First-principles data

PBEsol gives tetragonal perovskite strontium tin oxide (under 3 GPa pressure) an average volume per atom of 13.0 Å^3/atom. As measured, SrSnO3 (Pnma) at ambient pressure has a volume of 13.13 Å³/atom (diffraction).

r²SCAN+U predicts that Na$_{4}$FePtO$_{6}$ in #5 has a Fe-site V$_{zz}$ of 2.15 ×10²¹ V/m² and an asymmetry parameter of the electric field gradient at Fe of 0.04.

r²SCAN+DMFT at 400 K with U = 3.4 eV and J = 0.41 eV, paramagnetic gives GaRuO4 in P21/c (u: 3.4, j: 0.41, double counting: following, bands: r2scan, kelvin: 400) a DMFT spectral gap in the paramagnetic state of 0.0 eV, a maximum persistent local magnetic moment along one axis in the paramagnetic state (DMFT) of 0.54 μ_B and a maximum instantaneous local moment along a single axis (DMFT) of 1.71 μ_B.

rev-vdW-DF2 gives a sheet of Ge6SnTe8 in R-3 (1 layer) a cleaving energy of 0.36 J/m2.

r²SCAN+rVV10 with HSE06 band edges predicts that Cmcm NiB(010) on Fm-3m CaTe(100) (remark: this method failed a lab check: a barrier's change between two metals on one substrate) has an electron barrier height of 0.807 eV and a hole barrier height of 1.22 eV.

r2SCAN gives gallia in #194 a Ga RMS displacement per axis at 0 K of 0.037 angstrom and an O RMS displacement per axis at 0 K of 0.052 angstrom.

r2SCAN predicts that Y$_{3}$C$_{2}$ in #12 has a calculated VBM–CBM gap of 0.00 eV.

r²SCAN+rVV10 gives CrZr$_{3}$Se$_{8}$ in #166 a PDOS(E$_{F}$) of chromium 3d orbitals per eV per atom of Cr of 0.43, a PDOS(E$_{F}$) of zirconium 4d orbitals per eV per atom of Zr of 0.092 and a PDOS(E$_{F}$) of selenium 4p orbitals per eV per atom of Se of 0.46.

PBEsol gives a neutral vacant Ir site in HfTiIr$_{2}$Co$_{2}$Zn$_{2}$ in #115 (calculated in a cell of 32 atoms) a density of states within about 0.4 eV of the Fermi energy of 0.425 states/eV per atom.

r2SCAN gives PtAu in #166 a reflectance at 450 nm of 61 %, a reflectance at 550 nm of 66 %, a reflectance at 633 nm of 71 % and a reflectance at 650 nm of 72 %.

r2SCAN predicts that Mg$_{7}$Al$_{22}$O$_{40}$ in #8 has a net spin moment of 0.00 Bohr magnetons per atom.

HSE06 predicts that the As–P complex (As$_{\mathrm{Si}}$–P$_{\mathrm{C}}$) in 4H-carborundum (remark: As_Si–P_C(0) can rearrange into a lower defect) has a binding energy (As$_{\mathrm{Si}}$[+] + P$_{\mathrm{C}}$[+] + 2 e⁻ -> (As$_{\mathrm{Si}}$-P$_{\mathrm{C}}$)[0], positive if bound) of 0.72 eV.